According to r2SCAN, rock-salt thorium(IV) carbide has an E_f of -0.41 eV/atom. Experiment gives it a formation enthalpy of -123.8 kJ/mol, or -0.6418 eV/atom (298 K, standard enthalpy of formation).